formula; symmetry; system; functional; remark; result; expt.
Mo3Ni; Pm-3m, No. 221; -; r²SCAN; -; compression modulus 255 GPa; -
MgIr2Al; Fm-3m, No. 225; pair: Al Mg; PET-MAD, in a cluster expansion on structures that the potential relaxed and DFT didn't; -; "fraction of antisite defects at 1000 K (ML potential cluster expansion) 50 %; ordering energy from an MLIP-based cluster expansion 1 meV atom⁻¹"; -
HgMoO4; C2/c, No. 15; -; r2SCAN+D4; -; "frequency of the lowest-lying optical mode 66 1/cm; frequency of the highest optical mode at the Γ point (LO–TO splitting included) 961 1/cm; total width Δω of the hyperbolic spectral ranges 441 1/cm"; -
TaSeS; P6_3/mmc, No. 194; pair: S Se; a learned potential, in random cells that it relaxed and DFT didn't; -; ordering energy ΔE_ord from a machine-learned interatomic potential, in cells optimised with that potential and not with DFT -5 meV atom⁻¹; -
SrEuNBr; P2/m, No. 10; -; r²SCAN; the magnetic order is undecided; net magnetic moment μ 1.8 μ_B/atom; -
BN; F-43m, No. 216; (111) in-plane biaxial strain of +1%, no out-of-plane cell relaxation; GGA-PBEsol; -; electron effective mass m* 0.38 m_e; -
TiAl; Cmcm, No. 63; -; linear response in PBEsol; -; electron-phonon mass enhancement parameter λ 0.56; -
Cs2AgNbSe4; Fddd, No. 70; -; r2SCAN+rVV10; -; V/N 34 A^3/atom; volume = 34.89 Å³/atom (diffraction)
Cu2GaAlS4; P-4m2; -; r²SCAN; -; V/N 18 A^3/atom; -
SmTiO3Cl; C2/m, No. 12; -; GGA-PBE; -; V/N 16 A^3/atom; volume = 15.44 Å³/atom (diffraction)
NaGeBr3; R3c, No. 161; -; r2SCAN, of the electrons alone, at long wavelengths; -; "n_max − n_min 0.004; index of refraction 1.950"; -
BaBi3; Pm-3m; -; r2SCAN+rVV10; -; "α_sol (flat surface) 25 %; Q_LSP (−ε′/ε″) at 532 nm 1.09; optical reflectivity at a wavelength of 532 nm 71 %; daylight transmittance at a film thickness of 10 nm 28 %; reflectivity difference ΔR between polarisations at λ = 532 nm 0 points"; -